Li8CdGa2 (R-3m); DFT (r2SCAN); states at the Fermi level: 0.34 per eV per atom
Ca2AuSi (P21/m, #11); DFT (r2SCAN); plasma frequency: 2.62 eV; rms Fermi velocity: 3.65 ×10⁵ m/s; resistivity times mean free path: 28.4 ×10⁻¹⁶ Ω m²; lowest plasma frequency: 1.66 eV; highest plasma frequency: 3.56 eV; resistivity times mean free path along best axis: 16.6 ×10⁻¹⁶ Ω m²
Ag2B4O7 (Fdd2, #43); hybrid DFT (HSE06); calculated least direct gap: 4.01 eV; density: 4.38 g/cm³; energy above competing phases: 22 meV/atom
SrPdPtO6 (P312); DFT (r2SCAN); electron mass (in the ab plane): 2.3 m_e
ScNiGa2 on AlGaAs2(001); DFT (r2SCAN); interface energy: 0.46 J/m²
stannous pyrophosphate (Sn2P2O7) (P-1, #2); hybrid DFT (HSE06); calculated band gap: 3.75 eV
Mo3Rh2Ni (P-6m2, #187); HSEsol; density of states within about 0.2 eV of the Fermi level: 0.691 states/eV per atom; shear modulus (Hill average): 62.14 GPa; Young's modulus (Hill average): 174.3 GPa; elastic constant C11: 369.1 GPa; elastic constant C12: 335.6 GPa; elastic constant C13: 184.8 GPa
SnPt2Se6 (C2/m, #12); TASK; calculated band gap: 0.94 eV
gamma′-vanadium pentoxide; DFT (r2SCAN); volume: 13.2 Å³ per atom; vs lab value: V2O5 (Pmmn): volume 12.80 Å³/atom (292 K, diffraction)
strontium orthogermanate (Sr2GeO4) (Pna21, #33); DFT (r2SCAN); elastic constant (C44): 43.9 GPa; elastic constant (C55): 35.1 GPa; elastic constant (C66): 45.7 GPa
C10H20N2O6 (P21/c, #14); r2SCAN+rVV10; mean Bader charge (C): 0.67 e; mean Bader charge (H): 0.15 e; mean Bader charge (O): -1.22 e; mean Bader charge (N): -1.15 e
GaAlAsSb (Pmm2, #25); DFT-LDA; volume: 25.1 Å³ per atom
KAgRe2O8 (C2/m, #12); DFT (r2SCAN); electrons per atom (filled shells, O 2p): 4.7; band centre from the valence band top (filled shells, O 2p): -3.26 eV
hafnium trisulfide (HfS3) (P21/m, #11); optB88-vdW; volume: 20.7 Å³ per atom
CaLa7Sc8O24 (Pm); DFT (r2SCAN); states at the Fermi level per eV per atom of its element (Ca 3d): 0.034; states at the Fermi level per eV per atom of its element (La 5d): 0.038; states at the Fermi level per eV per atom of its element (La 4f): 0.026; states at the Fermi level per eV per atom of its element (Sc 3d): 0.026; states at the Fermi level per eV per atom of its element (O 2p): 0.67
CaPt2SnSb (P21/m, #11); DFT (r2SCAN); permittivity at 633 nm (ε1): -5.5; permittivity at 633 nm (ε2): 14
RbCaH2F (P4/mmm, #123), +0.8% uniaxial strain along [100]; DFT-LDA; energy relative to the unstrained cell: 0.232 meV/atom; uniaxial stress, positive in tension: 0.584 GPa
Tl2PaI4Br2 (C2/m); r2SCAN+rVV10; electron mass (along b): 3.9 m_e; electron mass (at 10° from the normal to the ab plane): 5.3 m_e; electron mass (at 10° from a): 12 m_e
Pb2TeO5 (C2/c); r2SCAN+rVV10; density: 8.72 g/cm³; energy above competing phases: 9 meV/atom; cohesive energy: 4.18 eV/atom; vs lab value: density 8.806 g/cm³ (ottoite, calculated from X-ray cell)
La2RhPdP2O2 (P-4m2); DFT (r2SCAN); width of hyperbolic range: 1.25 eV; mean interband ε2 from 800 to 2500 nm: 5.2
V3AuN (Imma, #74); DFT (r2SCAN); mean Bader basin volume (V): 10.5 Å³; mean Bader basin volume (Au): 22.0 Å³; mean Bader basin volume (N): 9.7 Å³
cadmium iodide (CdI2) (P-3m1, #164); r2SCAN+rVV10; calculated least direct gap with spin-orbit coupling: 2.58 eV; vs lab value: CdI2 (4-layer polytype, P-3m1): smallest direct gap 3.6 eV (film, 150 nm, 295 K, optical absorption)
C24H22K2O12P4 (P-1, #2); r2SCAN+rVV10; elastic constant (C11): 24.4 GPa; elastic constant (C12): 19.0 GPa; elastic constant (C13): 21.1 GPa; elastic constant (C22): 33.4 GPa; elastic constant (C23): 21.8 GPa; elastic constant (C33): 68.9 GPa
LaNiSi (I41md, #109); DFT (r2SCAN); plasma frequency: 2.72 eV; rms Fermi velocity: 2.66 ×10⁵ m/s; resistivity times mean free path: 20.6 ×10⁻¹⁶ Ω m²; lowest plasma frequency: 2.24 eV; highest plasma frequency: 2.94 eV; resistivity times mean free path along best axis: 17.3 ×10⁻¹⁶ Ω m²